Simulation summary

BaRuInP (space group #129) by r2SCAN+rVV10 => imaginary dielectric function ε2 (interband only) at 3 eV 7.1, imaginary dielectric function ε2 (interband only) at 5 eV 7.1
InSnSb (space group #62) by r2SCAN+rVV10 => calculated band gap 0.00 eV
amorphous silicon lanthanum titanium oxide (La/(Si+La+Ti) = 0.34, Ti/(Si+La+Ti) = 0.16) by r²SCAN (remark: a learned potential made the glass) => static dielectric constant 13.4
popovite (Cu5O2(AsO4)2) by r²SCAN => C45 -6.7 GPa, C46 -8.4 GPa, C56 5.6 GPa
CdNiSn2N4 (space group #82), superlattice with 1/1 periodicity by WC => electronic DOS in a window of about ±0.4 eV centered on the Fermi energy 0.341 states/eV per atom, near-EF spin polarization -84.28 %, highest spin magnetic moment among all atomic sites 1.354 μ_B
SrLaAgSe2S (space group #63), F_{S}, in the growth regime where the defect forms most readily by r2SCAN+rVV10 with HSE06 band edges (remark: further charges may be stable) => formation energy for EF in the middle of the band gap 2.26 eV
LaCoO3 (space group #15) by HSE06 => E (HSE06) 171 GPa, modulus of rigidity (G) 64 GPa, bulk modulus 184.5 GPa, minimum shear modulus 17.1 GPa [observed: LaCoO3 (R-3c): Young's modulus 83 GPa (ceramic), bulk modulus 135 GPa (powder, 290 K, neutron diffraction to 6 GPa)]
WClF3 (space group Immm), neutral W vacancy by r²SCAN => vacancy-induced Δμ_tot 0.00 μ_B
AlB2P3 (space group #156) by HSE06 => calculated band gap 0.82 eV
PbHgCdF6 (space group #163) by r²SCAN => energy above the ground-state hull 65 meV atom⁻¹, crystal binding energy relative to isolated atoms 3.23 eV atom⁻¹, calculated density 6.82 g/cm^3, E_form (SOC) -2.110 eV atom⁻¹
Sc6AsS3(131) slab (space group #12) by r²SCAN => specific surface energy 0.78 J/m^2
AgAlTe2 (space group #122), holes by HSE06 with spin–orbit coupling => highest power factor normalised by the relaxation time at room temperature with a Seebeck coefficient of magnitude no less than 100 microvolts per K 5.4 ×10¹⁰ W/(m K² s)